First-principles data

With r2SCAN, we obtain for tetragonal Sm2ReO5 (P4/n) a volume of 13.4 A^3/atom.
Calculations on hexagonal HfCoSn (P-62m) with r2SCAN yield a volume of 17.2 A^3/atom.
With r2SCAN, we obtain for monoclinic PrErS3 (P21/m) a volume of 23.2 A^3/atom.
Calculations on Ni2SiO4 spinel ((110) in-plane biaxial strain of +1.6%) with r2SCAN+rVV10 yield a volume of 9.4 A^3/atom. Experiment gives unstrained Ni2SiO4 (Fd-3m) a volume of 9.30 Å³/atom (293 K, diffraction).
With r2SCAN, we obtain for cubic ordered Ba0.5Ca0.5Pd2 (F-43m) a volume of 20.2 A^3/atom.
With PET-OMat-S (machine-learned potential), we obtain for triclinic CaMgGeSiN4 (P1) (superlattice, 2/2 stacking) a volume of 12.3 A^3/atom.
With PBEsol, we obtain for tetragonal Ni7AlGe2 (I4/mmm) a volume of 12.2 A^3/atom.
Calculations on BaPdZnGa2 (I-4m2) with r2SCAN yield a volume of 21.8 A^3/atom.
With r2SCAN+U, we obtain for monoclinic Na3Co(AsO4)(CO3) (P21) a volume of 12.1 A^3/atom.
Calculations on orthorhombic BaSBr (Immm) with PET-OMAD-S+D3(BJ) (machine-learned potential) yield a volume of 32.4 A^3/atom.
Calculations on orthorhombic Hf6PtC4 (Cmcm) with r2SCAN yield a volume of 14.6 A^3/atom.
Calculations on La3CuGe3 (Imm2) with r2SCAN yield a volume of 25.0 A^3/atom.
Calculations on Cu3Pt (Pm-3m) with r2SCAN yield a volume of 12.5 A^3/atom.
With r2SCAN+rVV10, we obtain for tetragonal ordered Mg0.25Hg0.5Zn0.25Te (I-42m) a volume of 32.6 A^3/atom.
Calculations on GdScO3 (Pnma) (+3% uniaxial strain along [100]) with HSE06 yield a volume of 12.6 A^3/atom. Experiment gives unstrained GdScO3 (Pnma) a volume of 12.47 Å³/atom (diffraction).
Calculations on orthorhombic ZrPt4In (Cmcm) with r2SCAN yield a volume of 17.7 A^3/atom.
With r2SCAN, we obtain for rhombohedral Pa4AmO10 (R-3m) a volume of 13.6 A^3/atom.
With optPBE-vdW, we obtain for tetragonal KAuSi2 (P4/mmm) a volume of 41.5 A^3/atom.
Calculations on hexagonal Rn (P63/mmc) with HSE06+D3 yield a volume of 77.1 A^3/atom.
Calculations on orthorhombic Hf2CrN3 (Immm) with r2SCAN yield a volume of 10.9 A^3/atom.
Calculations on rhombohedral RaPtCl6 (R-3m) ((0001) in-plane biaxial strain of -0.75%) with r2SCAN yield a volume of 26.5 A^3/atom.
Calculations on Rb2Tb2ZrS6 (C2/m) with r2SCAN+rVV10 yield a volume of 28.1 A^3/atom.
With r2SCAN, we obtain for tetragonal Sr2PdAg3In4 (P-4m2) a volume of 25.0 A^3/atom.
Calculations on trigonal ordered In0.75Ga0.25As0.5Sb0.5 (P3m1) with r2SCAN yield a volume of 30.4 A^3/atom.
With MACE-MPA-0 (machine-learned potential), we obtain for tetragonal YPdCdGe2 (I-4m2) a volume of 19.8 A^3/atom.
With r2SCAN, we obtain for Cd3(SeO3)2(SeO4) (P21) a volume of 14.4 A^3/atom. In the lab, it shows a volume of 14.24 Å³/atom (293 K, diffraction).
With mBEEF, we obtain for orthorhombic YCo (Cmcm) (ε_[100] = -3%, uniaxial) a volume of 19.9 A^3/atom.
With HSE06, we obtain for RbF2 (I4/mmm) a volume of 19.7 A^3/atom.
Calculations on monoclinic MnPtO4 (C2/m) with rev-vdW-DF2 yield a volume of 11.3 A^3/atom.
Calculations on AgGe2Te3 (C2/m) with r2SCAN+rVV10 yield a volume of 28.3 A^3/atom.
Calculations on cubic USi3 (Pm-3m) ((001) in-plane biaxial strain of +1%) with LDA+SOC yield a volume of 15.9 A^3/atom. Experimentally, unstrained USi3 (Pm-3m) has a volume of 16.44 Å³/atom (diffraction).
Calculations on cubic Au2ZrGa (Fm-3m) with r2SCAN yield a volume of 18.1 A^3/atom.